DFT results

With r2SCAN+rVV10, we obtain for Y$_{8}$Si$_{3}$PTe$_{4}$ (R$\bar{3}$m) an elastic stiffness C11 of 129 GPa, an elastic stiffness C12 of 34.2 GPa, an elastic stiffness C13 of 45.5 GPa, an elastic stiffness C33 of 117 GPa, an elastic stiffness C44 of 57.5 GPa and an elastic stiffness C14 of -17.8 GPa.
In experiments on TeO2 (P41212), a = 4.811, c = 7.613 Å (powder X-ray diffraction). Calculations on α-tellurium dioxide with HSE06+D3 yield an a of 4.766 Å and a unit cell dimension c of 7.561 Å.
Calculations on Rh$_{2}$NbLaSb$_{2}$ (Pmn2$_{1}$) with r2SCAN + spin-orbit coupling yield a valence-band spin splitting Δ$_{v}$ of 48 meV and a conduction-band spin splitting Δ$_{c}$ of 0.00 meV.
Calculations on Mo$_{3}$FeS$_{4}$ (P$\bar{1}$) with r2SCAN + spin-orbit coupling yield an iron orbital moment m$_{orb}$ for the [0.25 0.49 1] spin direction of 0.058 μB and an iron orbital moment m$_{orb}$ for the [1 −0.05 −0.17] spin direction of 0.054 μB.
With rSCAN, we obtain for K3RbPbP2 (R3m) a ΔE$_{f}$ of -0.18 eV/atom.
Calculations on Ca3RuN3 (P63/m) with DFT-r2SCAN yield a log-log slope of magnetic moment versus volume of 1.64 and a hydrostatic bulk modulus of 84.1 GPa.
With r2SCAN+rVV10, we obtain for BaP (Pbca) (at T = 600 K) a grain-interior phonon thermal conductivity parallel to a at 100 nm grain size of 1.2 W m-1 K-1, a κ$_{L}$ along b in a single 100 nm grain of 1.1 W m-1 K-1 and a lattice thermal conductivity along the c axis within a single 100 nm grain of 0.66 W m-1 K-1.
With OFR2, we obtain for La$_{3}$C (R$\bar{3}$m) a ΔE$_{f}$ of -0.13 eV/atom.
With r2SCAN with independent particles and HSE06's gap, we obtain for VScO$_{3}$ (Pnma) (gap: HSE06, wavelength: 589, thickness: 500) a polarization anisotropy of the absorption onset of 0.09 eV, an abs. coeff. (589 nm) of 0.00 per μm, a theoretical maximum solar cell efficiency for a film 500 nm thick of 8.0 % and an ion-clamped dielectric constant within the independent-particle approximation (IPA) of 6.03.
With r2SCAN+U and HSE06, we obtain for VSnCaO$_{5}$ (C2/c) (remark: has imaginary modes) a static k value of 22.8.
Calculations on TaGdB$_{4}$ (P6/mmm) with DFT-r2SCAN yield a max. atomic moment of 7.02 μB, a μ_0M_s of 0.00 T, a spin polarization ratio at the Fermi energy (absolute value) of 0.00 % and an energy change from FM to the most stable non-FM ordering of -6 meV per magnetic atom.
With DFT-r2SCAN, we obtain for Y3FeC3 (Cmcm) a largest sphere-integrated spin magnetisation of 1.52 μB.
With DFT-r2SCAN, we obtain for TaTi$_{2}$GeSi$_{5}$ (C2) a ΔE$_{f}$ of -0.47 eV/atom.
Calculations on RuZr$_{3}$Hf$_{3}$Sb$_{2}$ (P$\bar{6}$2m) with PBEsol+DMFT yield a max. long-lived d moment (PM state) of 0.055 μB, a maximum equal-time d-shell moment of 1.500 μB and a QP mass enhancement of 1.016.
With DFT-r2SCAN, we obtain for BYNO (Pn$\bar{3}$) an electron effective mass for density of states calculations of 5.4 m0, a N$_{c}$ at room temperature of 3.1e+20 cm^-3, an energy separation between the two lowest conduction bands of 0.00 eV, an effective hole mass of 2.2 m0, a valence band DOS mass of 7.0 m0 and a VB effective density of states at room temperature of 4.7e+20 cm^-3.
Calculations on Sr4Mo4O11 (P4/mmm) (j: 0.0, double counting: following, bands: r2scan, kelvin: 600) with r2SCAN+DMFT at 600 K with J = 0 eV, paramagnetic yield an E$_{g}$ (DMFT, paramagnetic) of 0.0 eV, an effective mass enhancement from dynamical mean-field theory of 1.33, a largest long-lived local moment along one axis in paramagnetic DMFT of 0.33 μB and a largest DMFT instantaneous local moment m$_{inst}$ along the spin quantisation axis of 1.57 μB.
With DFT-r2SCAN, we obtain for CuBiLa$_{2}$S$_{5}$ (Pnma) an average self-force constant of La of 105 N/m, an average self-force constant of Bi of 109 N/m, an average self-force constant of Cu of 53 N/m and an average self-force constant of S of 94 N/m.
With HSE06 + spin-orbit coupling, we obtain for HfInCuS$_{4}$ (Imma) an intrinsic carrier concentration at 900 K of 3.4e+16 cm^-3.
With PBEsol+SOC, we obtain for Ti$_{2}$CuCo (Imm2) a density of states N(E) averaged over approximately E$_{F}$ ± 0.2 eV of 0.920 states/eV per atom.
Calculations on VLiBeO$_{4}$ (I$\bar{4}$) with DFT-r2SCAN yield a ΔE$_{f}$ of -2.65 eV/atom.
With r2SCAN+D3(BJ), we obtain for GaIn$_{5}$Se$_{3}$S$_{3}$ (P3m1) an a of 3.900 Å, a unit cell dimension c of 24.69 Å, a crystal density of 4.989 g/cm³, a mean nearest-neighbour distance of 2.553 Å, a minimum first-shell distance around In of 2.526 Å and a distance from indium to the furthest atom in its first coordination sphere of 2.792 Å.
With DFT-r2SCAN, we obtain for Pd4Si (P4/nmm) (+1.2% shear strain between [100] and [001]) a mean nearest-neighbour distance of 2.480 Å, a minimum first-shell distance around Pd of 2.378 Å and a distance from palladium to the furthest atom in its first coordination sphere of 2.845 Å.
Calculations on Ba$_{2}$SiSe$_{5}$ (Cm) with r2SCAN+rVV10 yield a ΔE$_{f}$ of -1.42 eV/atom.
With r2SCAN+U, we obtain for CsMnNpCl6 (Imma) an E_above_hull of 92 meV/atom and a crystal density of 3.27 g/cm³.
With DFT-r2SCAN, we obtain for HfNa$_{5}$As$_{3}$ (P2$_{1}$/c) an electron effective mass along b of 2.0 m0, an electron effective mass at 17° from the normal to the ab plane of 24 m0 and a m$_{e}$* (17° from [100]) of 47 m0.
With r2SCAN+rVV10, we obtain for Bi$_{4}$Pd$_{3}$CaSr$_{2}$ (P$\bar{4}$m2) a bulk resistivity times mean free path along the axis where the product is largest of 70.9 ×10⁻¹⁶ Ω m².
Calculations on AlPtSr$_{2}$ (R3m) with r2SCAN+rVV10 yield an average QTAIM atomic volume of Sr of 36.8 Å^3, an average QTAIM atomic volume of Pt of 44.5 Å^3 and an average QTAIM atomic volume of Al of 16.1 Å^3.
With DFT-r2SCAN, we obtain for Ac$_{2}$O$_{2}$S (P$\bar{3}$m1) a computed band gap E$_{g}$ of 3.45 eV.
Calculations on orthorhombic Rb$_{2}$PtS$_{2}$(011) on a monoclinic As$_{2}$Te$_{3}$(201) substrate with r2SCAN+rVV10 yield a work of separation per unit area of 0.270 J m⁻², a shortest interatomic distance across the interface of 3.41 Å and a potential step due to the interface dipole of -1.51 eV.
With DFT-r2SCAN, we obtain for TiLuGe (P4/nmm) a total magnetic moment per atom of 0.17 Bohr magnetons per atom.
Calculations on CsKAuP (Ama2) (on the lattice of RbKAuP) with DFT-PBEsol (remark: doubtful) yield an average ε$_{∞}$ of 7.633 and a long-wavelength refractive index n$_{∞}$ averaged over polarisation directions of 2.763.
Calculations on PdBa$_{4}$P$_{2}$ (I$\bar{4}$2d) (at T = 600 K) with r2SCAN+rVV10 yield a grain-interior phonon thermal conductivity parallel to a at 100 nm grain size of 0.57 W m-1 K-1, a κ$_{L}$ along b in a single 100 nm grain of 0.57 W m-1 K-1 and a lattice thermal conductivity along the c axis within a single 100 nm grain of 0.69 W m-1 K-1.